First-principles data

Within r²SCAN, a defect pair of a substitutional Si atom and a substitutional Sn atom in diamond (carbon) (remark: Si_C–Sn_C(-2) may not be converged) is found to have a transition level above valence band (0/-2) of 3.89 eV.
Substitutional Al on the Si site in lanthanum oxyorthosilicate (La2SiO5) (C2/c, monoclinic) (under the most favorable growth conditions for the defect) was studied in r²SCAN with HSE06 band edges, where its formation energy with Fermi level in mid gap equals 0.23 eV.
inverse perovskite lithium barium fluoride was studied in B3LYP, where its volume equals 13.1 Å³ per atom.
The (100) surface of SrPdGe3 (I4mm) (ending in SrPdGe3 over SrPdGe3) was studied in r²SCAN, where its tensile surface stress averaged over directions equals 1.4 N/m.
MgCoFe4O8 (R3m) was studied in r²SCAN+U, where its highest phonon frequency equals 686 cm-1, its highest longitudinal phonon frequency at gamma equals 680 cm-1, its mean phonon frequency equals 366 cm-1, its Debye temperature of the mean phonon frequency equals 701 K, its widest phonon gap equals 0 cm-1 and its zero point energy equals 68.0 meV/atom.
Li2In2GeSe6 (Cc) was studied in rev-vdW-DF2, where its volume equals 26.0 Å³ per atom. In the lab, Li2In2GeSe6 (Cc) shows a volume of 25.68 Å³/atom (296 K, diffraction).
Within r²SCAN, CuWO4 (P-1) is found to have an elastic constant (C24) of 19.6 GPa, an elastic constant (C25) of 2.1 GPa, an elastic constant (C26) of 55.5 GPa, an elastic constant (C34) of 25.2 GPa, an elastic constant (C35) of 8.6 GPa and an elastic constant (C36) of 10.2 GPa.
Within r²SCAN, ScPtGe (Pnma) is found to have an elastic constant (C44) of 70.4 GPa, an elastic constant (C55) of 56.1 GPa and an elastic constant (C66) of 34.7 GPa.